{"formula": "Cu2VAlO4", "sg": "P-3m1", "xc": "PBEsol", "magnetic moment [μ_B/atom]": 0.03}
{"formula": "spinel Co3O4", "xc": "RPBE", "remark": "in its own antiferromagnetic order", "magnetic moment [μ_B/atom]": 0.00}
{"formula": "MnSiF6·6H2O", "sg": "P-3", "xc": "r2SCAN+U+rVV10", "magnetic moment [μ_B/atom]": 0.19}
{"formula": "FePd9Ag2", "sg": "P4/mmm", "xc": "r²SCAN", "magnetic moment [μ_B/atom]": 0.47}
{"formula": "MnB", "sg": "Cmcm", "xc": "r²SCAN", "magnetic moment [μ_B/atom]": 1.04, "expt.": "saturation moment per atom 0.77 μB (10 K, vibrating-sample magnetometry)"}
{"formula": "D022 VPt3", "sg": "I4/mmm", "xc": "PBEsol+SOC", "magnetic moment [μ_B/atom]": 0.14, "expt.": "saturation moment per atom 0.025 μB (4.2 K, high-field magnetization to 150 kOe)"}
{"formula": "LiAl3", "sg": "P6_3/mmc", "xc": "PBEsol", "magnetic moment [μ_B/atom]": 0.00}
{"formula": "Cu2ScO4", "sg": "C2/c", "xc": "r²SCAN", "magnetic moment [μ_B/atom]": 0.00}